DFT results

| compound | space group | system | measured | functional | remark | result |
|---|---|---|---|---|---|---|
| Y5Ti3N8 | R-3m, rhombohedral | -0.8% axial strain in the [1-100] direction | - | PBEsol+DMFT | - | electronic heat capacity coefficient γ 13.28 mJ/(mol K²) |
| LaIr3Cu2 | P6/mmm, hexagonal | - | - | DFT-r2SCAN | - | energy above hull 17 meV/atom; cohesive energy 5.89 eV/atom; states at Fermi level 0.53 per eV per atom; unenhanced Sommerfeld coefficient 7.44 mJ/(mol K²); density 13.97 g/cm³; formation energy with spin-orbit coupling -0.390 eV/atom |
| VS | Pnma | -2.4% biaxial strain in the (010) plane | - | PBEsol+DMFT | - | electronic heat capacity coefficient γ 6.024 mJ/(mol K²) |
| CsRbGa2TaO5(AsO4) | P21, monoclinic | - | - | r²SCAN, harmonic, at constant volume | - | harmonic heat capacity at 298 K by r2SCAN 288 J/(mol K) |
| orthorhombic GdScO3 | - | - | - | DFT-r2SCAN | - | vibrational entropy (50 K) 7.5 J/(mol K); vibrational entropy (100 K) 26.0 J/(mol K); vibrational entropy (200 K) 67.5 J/(mol K); vibrational entropy (298 K) 103.5 J/(mol K); vibrational entropy (600 K) 180.5 J/(mol K); vibrational entropy (1000 K) 241.5 J/(mol K) |
| Sc6As2P3Se | C2/m, monoclinic | - | - | DFT-r2SCAN | - | energy above hull 3 meV/atom; cohesive energy 5.28 eV/atom; states at Fermi level 0.18 per eV per atom; unenhanced Sommerfeld coefficient 5.0 mJ/(mol K²); density 4.18 g/cm³ |
| Rh3PdPt12 | P4/mmm, tetragonal | - | - | DFT-r2SCAN | - | energy above hull 6 meV/atom; cohesive energy 5.56 eV/atom; states at Fermi level 1.27 per eV per atom; unenhanced Sommerfeld coefficient 48.0 mJ/(mol K²); density 19.04 g/cm³ |
| MgTiRh4Zn2 | P4/mmm | - | - | DFT-r2SCAN | - | energy above hull 0.0 meV/atom; cohesive energy 4.57 eV/atom; states at Fermi level 0.36 per eV per atom; unenhanced Sommerfeld coefficient 6.72 mJ/(mol K²); density 9.21 g/cm³ |
| SrGaSn5 | Cmc21, orthorhombic | - | - | PET-MAD, harmonic, at constant volume, on a structure that the potential relaxed and DFT didn't | - | harmonic heat capacity at 298 K by a learned potential 169.4 J/(mol K) |
| CoV | Pm-3m, cubic | - | - | PBEsol+DMFT | - | electronic heat capacity coefficient γ 28.74 mJ/(mol K²) |
| Ti6C3N2 | C2/m | - | - | DFT-r2SCAN | - | isochoric heat capacity (50 K) 7 J/(mol K); isochoric heat capacity (100 K) 48 J/(mol K); isochoric heat capacity (200 K) 140 J/(mol K); isochoric heat capacity (298 K) 194 J/(mol K); isochoric heat capacity (600 K) 249 J/(mol K); isochoric heat capacity (1000 K) 265 J/(mol K) |
| beta-MoB | - | - | MoB (phase not stated): Sommerfeld coefficient 2.32 mJ/(mol K²) | PBEsol+DMFT | - | electronic heat capacity coefficient γ 2.316 mJ/(mol K²) |
| Pd5GaP | P4/mmm | - | - | PBEsol+DMFT | - | electronic heat capacity coefficient γ 2.149 mJ/(mol K²) |
| TiFeIr2 | P4/mmm, tetragonal | - | - | DFT-r2SCAN | - | energy above hull 11 meV/atom; cohesive energy 6.54 eV/atom; states at Fermi level 0.69 per eV per atom; unenhanced Sommerfeld coefficient 6.48 mJ/(mol K²); density 14.53 g/cm³; formation energy with spin-orbit coupling -0.632 eV/atom |
| Ti4TaAl3 | P4/mmm, tetragonal | temperature: 300 | - | PET-OMat, anharmonic (SCPH), at 300 K, on a structure that the potential relaxed and DFT didn't | - | volume at 300 K by SCPH in a learned potential 16.76 Å³ per atom; vibrational entropy at 300 K by SCPH in a learned potential 220.8 J/(mol K) |
| Ag2HfSn | P4/mmm, tetragonal | - | - | DFT-r2SCAN | - | energy above hull 106 meV/atom; cohesive energy 3.93 eV/atom; states at Fermi level 0.37 per eV per atom; unenhanced Sommerfeld coefficient 3.48 mJ/(mol K²); density 10.82 g/cm³; formation energy with spin-orbit coupling -0.090 eV/atom |
| PtGeSe4 | C2/m, monoclinic | - | - | r²SCAN+rVV10 | - | vibrational entropy (50 K) 19.8 J/(mol K); vibrational entropy (100 K) 66.6 J/(mol K); vibrational entropy (200 K) 147.0 J/(mol K); vibrational entropy (298 K) 202.2 J/(mol K); vibrational entropy (600 K) 303.6 J/(mol K); vibrational entropy (1000 K) 379.2 J/(mol K) |
| V4C2SSe | P-6m2, hexagonal | in the Ti4C2SSe lattice | - | PBEsol+DMFT | - | electronic heat capacity coefficient γ 20.672 mJ/(mol K²) |
| Ba2TmCu3O6 | P4/mmm | - | - | DFT-r2SCAN | - | isochoric heat capacity (50 K) 65 J/(mol K); isochoric heat capacity (100 K) 140 J/(mol K); isochoric heat capacity (200 K) 220 J/(mol K); isochoric heat capacity (298 K) 254 J/(mol K); isochoric heat capacity (600 K) 286 J/(mol K); isochoric heat capacity (1000 K) 294 J/(mol K) |
| PtPd2Li | P4/mmm, tetragonal | - | - | PBEsol+DMFT | - | electronic heat capacity coefficient γ 7.576 mJ/(mol K²) |
| Ag2Ga2SeS3 | C2, monoclinic | - | - | DFT-r2SCAN | - | vibrational entropy (50 K) 51.2 J/(mol K); vibrational entropy (100 K) 116.0 J/(mol K); vibrational entropy (200 K) 217.6 J/(mol K); vibrational entropy (298 K) 288.0 J/(mol K); vibrational entropy (600 K) 421.6 J/(mol K); vibrational entropy (1000 K) 522.4 J/(mol K) |
| Pd3Cu2Sn | Cmmm, orthorhombic | - | - | DFT-r2SCAN | - | energy above hull 46 meV/atom; cohesive energy 4.18 eV/atom; states at Fermi level 0.33 per eV per atom; unenhanced Sommerfeld coefficient 4.62 mJ/(mol K²); density 10.65 g/cm³; formation energy with spin-orbit coupling -0.283 eV/atom |
| CuAgGa | C2/m | - | - | DFT-r2SCAN | - | energy above hull 56 meV/atom; cohesive energy 3.22 eV/atom; states at Fermi level 0.24 per eV per atom; unenhanced Sommerfeld coefficient 1.68 mJ/(mol K²); density 8.88 g/cm³ |
| Sc3Cu4Si4 | Immm, orthorhombic | - | - | DFT-r2SCAN | - | energy above hull 70 meV/atom; cohesive energy 4.79 eV/atom; states at Fermi level 0.39 per eV per atom; unenhanced Sommerfeld coefficient 10.1 mJ/(mol K²); density 4.90 g/cm³ |
| amorphous As40Te50Se10 | - | - | - | r²SCAN+rVV10 | a learned potential made the glass | vibrational entropy at 300 K 5.57 k_B per atom; zero-point energy 21.4 meV/atom |
| Mo | - | - | - | DFT-r2SCAN | - | specific heat at 300 K 0.248 J/(g K); electrons part of heat capacity 0.5 J/(mol K) |
| Rh2CuAl9 | P-3m1, trigonal | - | - | PBEsol+DMFT | - | electronic heat capacity coefficient γ 15.55 mJ/(mol K²) |
| Ca2Rh3Bi | R-3m, rhombohedral | - | - | DFT-r2SCAN | - | energy above hull 61 meV/atom; cohesive energy 4.29 eV/atom; states at Fermi level 0.51 per eV per atom; unenhanced Sommerfeld coefficient 7.26 mJ/(mol K²); density 8.36 g/cm³; formation energy with spin-orbit coupling -0.470 eV/atom |
| K2Mg(SeO3)2 | R-3m, rhombohedral | - | - | DFT-r2SCAN | - | isochoric heat capacity (50 K) 52 J/(mol K); isochoric heat capacity (100 K) 117 J/(mol K); isochoric heat capacity (200 K) 184 J/(mol K); isochoric heat capacity (298 K) 217 J/(mol K); isochoric heat capacity (600 K) 255 J/(mol K); isochoric heat capacity (1000 K) 267 J/(mol K) |
| HfPd | Cmcm, orthorhombic | - | formation enthalpy -134.8 kJ/mol (high-temperature mixing calorimetry at 1400 K) | DFT-r2SCAN | - | energy above hull 0.0 meV/atom; cohesive energy 5.92 eV/atom; states at Fermi level 0.57 per eV per atom; unenhanced Sommerfeld coefficient 2.66 mJ/(mol K²); density 12.8 g/cm³; formation energy with spin-orbit coupling -0.687 eV/atom |
| LaTiPt2Zn(100) slab | I-4m2, tetragonal | 4.0 Å slab | - | PBEsol+DMFT | - | electronic heat capacity coefficient γ 22.440 mJ/(mol K²) |
| Cr2TiO5 | Cmcm, orthorhombic | - | - | r²SCAN+U, quasi-harmonic to first order, at constant pressure, with the electrons' part, if any | - | heat capacity at constant pressure at 300 K by r2SCAN+U 144.0 J/(mol K) |